Computed values

* elemental gallium-I: DFT (PBEsol) volume 19.1 A^3/atom; vs experimental value: volume 19.59 Å³/atom (diffraction)